Computed values

BaTe(100) [Fm-3m] grown on Sr2Si(100) [Pnma]
functional: r²SCAN+rVV10 with HSE06 band edges
valence offset (film less substrate): -1.68 eV
conduction offset (film less substrate): -0.426 eV

Sr3AcFe2O8 in Amm2, no. 38
functional: r²SCAN+U
mean phonon frequency (Sr): 140 cm-1
mean phonon frequency (Fe): 281 cm-1
mean phonon frequency (Ac): 103 cm-1
mean phonon frequency (O): 347 cm-1

monoclinic gallium(III) oxide, C(O)-S(O) pair
functional: HSE06
remark: C_O–S_O(+6) may not be converged; the host may rearrange around C_O–S_O(+6)
metastable transition level above valence band (+6/+5): 1.94 eV
metastable transition level below conduction band (+6/+5): 2.24 eV

BiMg30NiO32 in Pmmm
functional: HSE06
sizes of the largest moments within atomic spheres (Ni): 0.94 μB

Ag2GaAlTe4 in I-4, no. 82
functional: r²SCAN+rVV10
remark: without LO-TO splitting
top optical phonon: 305 cm⁻¹

Y2MnS4 in Fd-3m, no. 227, [001] axis strained uniaxially by +3%
functional: PET-OMat-S (machine-learned potential)
volume: 25 Å³ per atom

VAu2 in Immm, no. 71, 600 K
functional: r2SCAN
remark: metallic, and in good metals electrons carry most of the heat; by PBEsol, their part is 18 W/(m K) at 300 K; the lattice part leaves out scattering by electrons, so may be too high
lattice thermal conductivity: 3.1 W/(m K)
isotopically pure lattice thermal conductivity: 3.1 W/(m K)
lattice thermal conductivity in 100 nm grains: 2.5 W/(m K)
lattice thermal diffusivity: 1.2 mm²/s
isochoric heat capacity: 2.46 MJ/(m³ K)
heat capacity weighted anharmonic linewidth percent of frequency: 2.6

wurtzite CdTe in P63mc, +4.5% shear strain between [11-20] and [1-100]
functional: PET-OMat-S (machine-learned potential)
remark: without LO-TO splitting
top optical phonon: 135 cm⁻¹
experimental value: unstrained CdTe (F-43m): highest zone-centre phonon 141 cm⁻¹ (Raman scattering)

TiVFe2 in Fm-3m, no. 225
functional: r2SCAN
net moment: 0.3 μB per atom

Ti5Te4 in I4/m, no. 87
functional: r2SCAN
remark: doubtful: it includes the strain energy of another functional's geometry
energy of formation: -0.8 eV per atom

Hg2(BF4)F3 in R-3, no. 148
functional: HSE06+D3
energy of formation: -2.1 eV per atom

MoPtCo in Cmmm, no. 65
functional: PBEsol
energy of formation: -0.1 eV per atom

K4PdAs2S8 in P-1, no. 2
functional: r²SCAN+rVV10
bulk modulus: 19 GPa

Ni2HfGeO6 in R3
functional: r²SCAN+U
mean Bader charge (Ni): 1.31 e
mean Bader charge (Hf): 2.71 e
mean Bader charge (Ge): 2.54 e
mean Bader charge (O): -1.31 e

TiNbMo2 in P4/mmm
functional: r2SCAN
reflectance (450 nm): 55 %
reflectance (550 nm): 56 %
reflectance (633 nm): 57 %
reflectance (650 nm): 57 %

SnP2O6F2 in P-3, no. 147, 300 K
functional: r²SCAN+rVV10
cubic forces at classical thermal displacements percent of harmonic: 13
four phonon percent of heat carrying phonons scattering: 19
tunnelling percent of conductivity: 5